formula & space group & case & method & remark & result & experiment \\
\hline
molybdenum tin antimonide Mo2Sn3Sb & Fmm2 & - & SOGGA11 & - & volume 21.2 Å³ per atom & - \\
GeTiO4 & Cmmm & - & DFT-PBEsol & doubtful: two programs disagree under PBEsol & lowest optical phonon at the zone centre (negative if imaginary) 118.8 cm⁻¹; mean lattice thermal conductivity at 300 K 20.05 W/(m K); mean lattice thermal conductivity at 300 K with a single isotope of each element 20.40 W/(m K) & - \\
Ag2GeS3 & P2_1/c & - & DFT-r2SCAN & - & volume 22.2 Å³ per atom & Ag2GeS3 (Cmc21): volume 22.06 Å³/atom (diffraction) \\
LaCuGa2 & Cmcm & - & DFT-r2SCAN & - & reflectance (450 nm) 57 %; reflectance (550 nm) 60 %; reflectance (633 nm) 60 %; reflectance (650 nm) 59 % & - \\
mercury(I) perrhenate & P2_1/c & - & r²SCAN+rVV10 & - & shear modulus 11.9 GPa; Young's modulus 31.0 GPa; Poisson ratio 0.30; density 7.62 g/cm³; hydrostatic bulk modulus 24.7 GPa; universal anisotropy index 1.3 & HgReO4 (phase not stated): density 7.23 g/cm³ \\
Gd2B3C2 & Cmmm & - & DFT-PBEsol & - & volume 12.1 Å³ per atom & - \\
monoclinic zirconia & - & Pb replacing Zr, in the growth that favours it most & r²SCAN with HSE06 band edges & further charges may be stable & formation energy with Fermi level in mid gap 1.25 eV & - \\
Ba2SiAl & R3m & - & HISS & - & lowest optical phonon at the zone centre (negative if imaginary) -69.30 cm⁻¹ & - \\